Compound, Symmetry, Case, Theory, Remark, Result, lab value
InPd6W, P4/mmm, -, r²SCAN, -, nearest neighbours (Pd–Pd) 2.72 Å; nearest neighbours (W–Pd) 2.72 Å; nearest neighbours (Pd–In) 2.78 Å, -
Br8Cs3Mn2Rb, P-3m1, -, HSE06, -, calculated least direct gap 4.79 eV, -
1L-MoSSe/1L-ZrSe2, -, -, HSE06 with r2SCAN's spin-orbit shift, -, calculated lower sheet's gap 1.075 eV; calculated upper sheet's gap 1.938 eV, -
Ge2Sn17, P1, NSP calculation, r²SCAN, -, density 5.30 g/cm³, -
half-Heusler RhSbTi, F-43m, -, r2SCANh, -, net moment 0.00 μB per atom, -
hexagonal WN(0001) covered by tetragonal Zr3GeO8(101), -, -, r2SCAN+rVV10, an idealized interface; this method failed its lab check, inverse interface capacitance with relaxed ions 0.2 m²/F; added equivalent oxide thickness with relaxed ions 0.1 Å, -
KRuHCl6, P-1, -, r2SCAN+rVV10 shifted to the HSE06 gap, -, onset of direct absorption at 10 per μm 1.95 eV; efficiency of an ideal solar cell 0.5 μm thick by direct absorption 26.5 %, -
antiperovskite CTi3Tl, -, (210) face, r²SCAN, -, surface energy 2.28 J/m², -
strontium trisulfide, P-421m, holes, r2SCAN with spin–orbit coupling, -, highest power factor over relaxation time (300 K) 23 ×10¹⁰ W/(m K² s); highest power factor over relaxation time (600 K) 52 ×10¹⁰ W/(m K² s); highest power factor over relaxation time (900 K) 64 ×10¹⁰ W/(m K² s), -
GeP3, R-3m, -, r2SCAN+rVV10, -, nearest neighbours (P–P) 2.22 Å; nearest neighbours (Ge–P) 2.46 Å, -
FeMg2Rh5Si2, P4/mbm, -, r²SCAN, -, net moment 0.45 μB per atom, -
"NiSi2(110)/Si(110), O interstitial at the interface", -, 1.59×10¹⁴ cm⁻², HSE06, an idealized interface; the same calculation in r2SCAN failed its lab check, segregation energy (from the interior of Si) -0.04 eV; segregation energy (from the interior of NiSi2) -1.55 eV; partition energy (inside NiSi2 less inside Si) 1.51 eV; shift of the electron barrier (doped less clean) -0.06 eV, -
Ba4SiSeI2, P2/m, -, HSE06, -, calculated least direct gap 0.33 eV; calculated band gap with spin-orbit coupling 0.33 eV; calculated least direct gap with spin-orbit coupling 0.33 eV, -
beryllium antimonide, Ia-3, NSP calculation, HSE06+D3, -, calculated least direct gap 0.20 eV; density 5.05 g/cm³, -
Cu2Mn3O8Se2Sr4, I4/mmm, -, r²SCAN, -, magnetisation 0.49 T; spin polarisation at Fermi level 56 %, -
tetragonal BiLaOS2, -, -, HSE06, -, calculated band gap 1.24 eV, "band gap 1.0 eV (tetragonal layered, CeOBiS2 type, powder, diffuse reflectance)"
stannite Cu2HgSnSe4, I-42m, -, r2SCAN with spin–orbit coupling, "The undoped crystal's own electrons and holes change the coefficient by 10 μV/K or more up to 10¹⁹ per cm³ at 300 K, up to 10²⁰ at 600 K and up to 10²⁰ at 900 K, and the second set's often at heavier doping and lower temperature too. Those values, of which some even have their sign reversed, hang on the gap, and on giving electrons and holes the same relaxation time. r2SCAN can close a real gap", "undoped conductivity over relaxation time (a, 300 K) 0.81 ×10¹⁸ per Ω m s; undoped conductivity over relaxation time (a, 600 K) 2.6 ×10¹⁸ per Ω m s; undoped conductivity over relaxation time (a, 900 K) 5.9 ×10¹⁸ per Ω m s; undoped conductivity over relaxation time (c, 300 K) 0.94 ×10¹⁸ per Ω m s; undoped conductivity over relaxation time (c, 600 K) 2.8 ×10¹⁸ per Ω m s; undoped conductivity over relaxation time (c, 900 K) 5.8 ×10¹⁸ per Ω m s", -
AlCoMn2, F-43m, +0.75% equibiaxial strain in (110), r²SCAN, -, density 6.250 g/cm³; mean distance to the nearest neighbour 2.552 Å; shortest distance from Al to its first shell of neighbours 2.550 Å; longest distance from Al to its first shell of neighbours 2.582 Å; strain normal to the (110) plane -0.525 %, -
BrI3U, Cmcm, -, r2SCAN+rVV10, -, energy above hull 23 meV/atom; cohesive energy 3.54 eV/atom; density 5.35 g/cm³; formation energy with spin-orbit coupling -1.163 eV/atom, "BrI3U (phase not stated): formation enthalpy -589.6 kJ/mol (single crystal, 298 K)"
thallium(III) chloride, R-3c, -, r2SCAN+rVV10, -, shear modulus 14 GPa; Young's modulus 36 GPa, -
F12FeTa2, P-1, -, r2SCAN+U+rVV10, -, elastic constant (C44) 18.8 GPa; elastic constant (C55) 21.1 GPa; elastic constant (C66) 11.4 GPa; elastic constant (C14) -4.3 GPa; elastic constant (C15) -1.4 GPa; elastic constant (C16) 1.1 GPa, -
Al6As2P3Sb, Cm, -, HSE06, -, calculated smallest direct gap 1.821 eV; hole mass (harmonic mean over directions) 0.345 m_e, -
Ga2TeTh2, R-3m, -, r2SCAN+rVV10, -, colour CIELAB (L*) 73; colour CIELAB (a*) 1; colour CIELAB (b*) 3; colour CIELAB (C*) 4, -
Br6CuKSb, C2, -, r2SCAN+rVV10, -, electron mass (at 19° from [101]) 6.3 m_e; electron mass (along b) 6.8 m_e; electron mass (at 21° from c) 12 m_e, -
Zr3MoRh2, P4/mmm, -, r²SCAN, -, unscreened plasma energy of free electrons 4.28 eV; least unscreened plasma energy over polarisations 3.79 eV; lowest plasmon 11.43 eV; sunlight absorbed by an opaque piece 40 %; daylight through a 10 nm film 20 %; width of hyperbolic range 0.00 eV, -
silicon diselenide, I-4, -, HSE06, -, calculated least direct gap 3.55 eV; density 2.24 g/cm³; energy above competing phases 14 meV/atom, SiSe2 (phase not stated): density 3.665 g/cm³
AgCuS, Cmcm, holes, r2SCAN with spin–orbit coupling, "The undoped crystal's own electrons and holes change the coefficient by 10 μV/K or more up to 10¹⁹ per cm³ at 600 K and up to 10²⁰ at 900 K, and the second set's often at heavier doping and lower temperature too. Those values, of which some even have their sign reversed, hang on the gap, and on giving electrons and holes the same relaxation time. r2SCAN usually makes a gap too narrow. HSE06 gives these bands a gap of 1.03 eV", "highest power factor over relaxation time (with a coefficient of at least 100 microvolt per K, 300 K) 4.9 ×10¹⁰ W/(m K² s)", -
Co5FeGa2, P4/mmm, -, r²SCAN, -, calculated band gap 0.00 eV, -
GeSc2Se4, Fd-3m, -, r2SCAN+rVV10 and r2SCAN, -, electron Frohlich coupling 0.471; electron polaron binding 15 meV; electron polaron mass 0.68 m_e; hole Frohlich coupling 0.402; hole polaron binding 13 meV; hole polaron mass 0.51 m_e, -
Sr3P2O2S6, P-3m1, -, "a calculation of effective masses (r2SCAN on HSE06's structure, without spin-orbit coupling)", -, holes' distance to the next band at their edge 0.41 eV, -
F6K2SnZn, R-3, -, r²SCAN, -, volume 16.0 Å³ per atom, -
Al3Cs2F12Li, R-3m, "vacant Li site (Vac_{Li}), at the chemical potential limit most favorable to the defect", r2SCAN with HSE06 band edges, further charges may be stable, formation energy with Fermi level in mid gap -0.52 eV, -